First-principles data

formula	space group	system	lab value	functional	remark	formation energy [eV per atom]
BaZn2	Imma	-	-	MACE-MPA-0 (machine-learned potential)	-	-0.2
orthorhombic Ni$_3$P$_3$Ti$_2$	Pnma	-	-	r2SCAN	-	-1.0
tetragonal AgLi$_4$	I4/m	-	-	PET-MAD-S 1.6 (machine-learned potential)	-	-0.1
monoclinic S$_7$Sn$_3$TeW	Pm	-	-	SevenNet-0 (machine-learned potential)	doubtful: it includes the strain energy of another functional's geometry	-0.4
orthorhombic IrS$_2$	Pnma	-	formation enthalpy = -33 kcal/mol (298 K)	OFR2	-	-0.5
orthorhombic Ag$_5$InY$_6$	Cmmm	-	-	r2SCAN	-	-0.4
rhombohedral As$_2$SiTe$_4$	R$\bar{3}$m	-	-	HSE06+D3	-	0.1
cubic Ba$_2$EuO$_6$Re	Fm$\bar{3}$m	-	-	r2SCAN	-	-2.8
hexagonal InMoS$_2$	P$\bar{6}$m2	-	-	r2SCAN	-	-0.7
marcasite FeTe$_2$	-	-	formation enthalpy = -17.2 kcal/mol (298 K)	HSEsol	-	-0.1
monoclinic CoFe$_2$MnNi$_2$	P2/m	-	-	PET-OMat-S (machine-learned potential)	-	0.0
Sr6In5	Immm	-	-	r2SCAN	-	-0.5
cubic perovskite CaO$_3$Ti	-	-	CaO3Ti (Pnma): formation enthalpy = -1660.6 kJ/mol (298 K)	PBEsol	-	-3.2
monoclinic Na$_2$S$_4$SnU	P2/m	-	-	r2SCAN	-	-1.4
tetragonal ordered BaCu$_2$In$_{1.5}$Ga$_{0.5}$	P$\bar{4}$m2	-	-	PET-OMat-S (machine-learned potential)	-	-0.2
rock-salt CTh	Fm$\bar{3}$m	-	formation enthalpy = -125.6 kJ/mol (298 K)	LDA	-	-0.2
monoclinic As$_6$Ge$_3$HgZn$_2$	C2	-	-	optPBE-vdW	-	0.0
MgNiP2O7	P1	-	-	r2SCAN+U	-	-2.5
monoclinic Ag$_2$CO$_3$	P2$_1$/m	-	formation enthalpy = -505.8 kJ/mol, or -0.8737 eV/atom (powder, 298 K, standard thermochemical value)	r2SCAN	-	-0.8
tetragonal AuPd$_{12}$Sn$_3$	P4/mmm	-	-	r2SCAN	-	-0.4
TaMoRu3Pt3	P-6m2	-	-	OFR2	-	-0.4
monoclinic AgI$_3$Li$_2$	Cc	-	-	r2SCAN+rVV10	-	-1.0
fluorite O$_2$Tb	-	valence configuration includes 4f	formation enthalpy = -972 kJ/mol (fluorite)	r2SCAN	-	-3.4
tetragonal AlMnSi	I4mm	-	-	PBEsol	-	-0.5
monoclinic Ga$_2$Te$_3$Tl$_2$	C2/m	-	-	r2SCAN+rVV10	-	-0.4
orthorhombic Cl$_3$FFeTl$_2$	Immm	-	-	r2SCAN+rVV10	not the ground state; doubtful: it includes the strain energy of another functional's geometry	-1.5
monoclinic CH$_6$BeBr$_3$P	Pc	-	-	r2SCAN+rVV10	-	-0.5
cubic Cu$_3$NaS$_4$V	P$\bar{4}$3m	-	-	r2SCAN	-	-0.8
triclinic C$_{19}$H$_{11}$NO$_2$RuS	P$\bar{1}$	-	-	r2SCAN+rVV10	-	-0.1
MnPd2Pt2Ni3	P4/nmm	2 + 2 superlattice	-	PBEsol	-	-0.1
rhombohedral Co$_3$GeNi$_4$	R$\bar{3}$m	-	-	r2SCAN	-	0.0
tetragonal CuHfZnZr	P4mm	-	-	SCAN+rVV10	doubtful: it includes the strain energy of another functional's geometry	-0.2